Pd2Pt3Zn3 (Immm) | r2SCAN (remark: metallic, and in good metals electrons carry most of the heat) | K/μ: 3.37 | P-wave velocity VP: 4.31 km s⁻¹ | transverse acoustic velocity: 1.99 km s⁻¹ | Debye sound velocity vD: 2.24 km s⁻¹ | ΘD: 274 K | minimal lattice thermal conductivity (k_min): 0.78 W/(m K)
ordered AuGa1.5Al0.5 (P-4m2) | r2SCAN (remark: metallic, and in good metals electrons carry most of the heat) | K/μ: 3.90 | P-wave velocity VP: 3.66 km s⁻¹ | transverse acoustic velocity: 1.60 km s⁻¹ | Debye sound velocity vD: 1.81 km s⁻¹ | ΘD: 203 K | minimal lattice thermal conductivity (k_min): 0.54 W/(m K)
Ca3 Co1 N3 (P63/m) | r2SCAN | K/μ: 1.64 | P-wave velocity VP: 6.79 km s⁻¹ | transverse acoustic velocity: 3.94 km s⁻¹ | Debye sound velocity vD: 4.37 km s⁻¹ | ΘD: 519 K | minimal lattice thermal conductivity (k_min): 1.3 W/(m K)
cassiterite (tin(IV) oxide) | r2SCAN | K/μ: 2.11 | P-wave velocity VP: 7.01 km s⁻¹ | transverse acoustic velocity: 3.78 km s⁻¹ | Debye sound velocity vD: 4.22 km s⁻¹ | ΘD: 547 K | minimal lattice thermal conductivity (k_min): 1.5 W/(m K); vs measured: longitudinal speed of sound 6.95 km/s (cassiterite, mean value for mineral), transverse speed of sound 3.84 km/s (rutile), mean speed of sound 4.252 km/s (single crystal, Voigt-Reuss-Hill average of ultrasonic elastic constants), Debye temperature 570 K
Ga2 Ni9 Te1 (P4/mmm) | r2SCAN (remark: metallic, and in good metals electrons carry most of the heat) | K/μ: 2.29 | P-wave velocity VP: 5.63 km s⁻¹ | transverse acoustic velocity: 2.96 km s⁻¹ | Debye sound velocity vD: 3.31 km s⁻¹ | ΘD: 435 K | minimal lattice thermal conductivity (k_min): 1.3 W/(m K)
Ce1 S3 Tl2 (C2/m) | r2SCAN+rVV10 | K/μ: 2.39 | P-wave velocity VP: 3.12 km s⁻¹ | transverse acoustic velocity: 1.62 km s⁻¹ | Debye sound velocity vD: 1.81 km s⁻¹ | ΘD: 179 K | minimal lattice thermal conductivity (k_min): 0.39 W/(m K)
Cs2 Fe2 K4 O5 (C2/m) | r2SCAN+U | K/μ: 2.75 | P-wave velocity VP: 3.85 km s⁻¹ | transverse acoustic velocity: 1.90 km s⁻¹ | Debye sound velocity vD: 2.14 km s⁻¹ | ΘD: 230 K | minimal lattice thermal conductivity (k_min): 0.56 W/(m K)
ordered Ta0.5Nb0.5B2 (Immm) | r2SCAN (remark: metallic, and in good metals electrons carry most of the heat) | K/μ: 1.44 | P-wave velocity VP: 7.86 km s⁻¹ | transverse acoustic velocity: 4.72 km s⁻¹ | Debye sound velocity vD: 5.22 km s⁻¹ | ΘD: 743 K | minimal lattice thermal conductivity (k_min): 2.2 W/(m K)
La2 N1 O1 (R-3m) | r2SCAN (remark: metallic, and in good metals electrons carry most of the heat) | K/μ: 1.96 | P-wave velocity VP: 5.56 km s⁻¹ | transverse acoustic velocity: 3.07 km s⁻¹ | Debye sound velocity vD: 3.42 km s⁻¹ | ΘD: 390 K | minimal lattice thermal conductivity (k_min): 0.95 W/(m K)
Bi1 K1 Li6 O6 (R-3m) | r2SCAN | K/μ: 1.89 | P-wave velocity VP: 5.95 km s⁻¹ | transverse acoustic velocity: 3.31 km s⁻¹ | Debye sound velocity vD: 3.69 km s⁻¹ | ΘD: 500 K | minimal lattice thermal conductivity (k_min): 1.5 W/(m K)
C26H20Mn2N4O12P2 (P-1) | r2SCAN+rVV10 | K/μ: 2.67 | P-wave velocity VP: 3.87 km s⁻¹ | transverse acoustic velocity: 1.93 km s⁻¹ | Debye sound velocity vD: 2.17 km s⁻¹ | ΘD: 298 K | minimal lattice thermal conductivity (k_min): 0.92 W/(m K)
Mg2Pd5P2 (P4/mmm) | r2SCAN (remark: metallic, and in good metals electrons carry most of the heat) | K/μ: 2.91 | P-wave velocity VP: 5.13 km s⁻¹ | transverse acoustic velocity: 2.49 km s⁻¹ | Debye sound velocity vD: 2.80 km s⁻¹ | ΘD: 336 K | minimal lattice thermal conductivity (k_min): 0.91 W/(m K)
Sr2PdAu3 (Pmm2) | r2SCAN (remark: metallic, and in good metals electrons carry most of the heat) | K/μ: 3.33 | P-wave velocity VP: 2.94 km s⁻¹ | transverse acoustic velocity: 1.36 km s⁻¹ | Debye sound velocity vD: 1.54 km s⁻¹ | ΘD: 156 K | minimal lattice thermal conductivity (k_min): 0.37 W/(m K)
C16H28Mg3N2O24 (P-1) | r2SCAN+rVV10 | K/μ: 2.05 | P-wave velocity VP: 5.57 km s⁻¹ | transverse acoustic velocity: 3.03 km s⁻¹ | Debye sound velocity vD: 3.38 km s⁻¹ | ΘD: 489 K | minimal lattice thermal conductivity (k_min): 1.5 W/(m K)
La2 Ni1 Sb1 (Pnma) | r2SCAN+rVV10 (remark: metallic, and in good metals electrons carry most of the heat) | K/μ: 1.90 | P-wave velocity VP: 3.79 km s⁻¹ | transverse acoustic velocity: 2.11 km s⁻¹ | Debye sound velocity vD: 2.35 km s⁻¹ | ΘD: 231 K | minimal lattice thermal conductivity (k_min): 0.49 W/(m K)
Ag1 Ir1 O6 Sb1 (P-31c) | r2SCAN | K/μ: 2.94 | P-wave velocity VP: 4.11 km s⁻¹ | transverse acoustic velocity: 1.99 km s⁻¹ | Debye sound velocity vD: 2.24 km s⁻¹ | ΘD: 286 K | minimal lattice thermal conductivity (k_min): 0.83 W/(m K)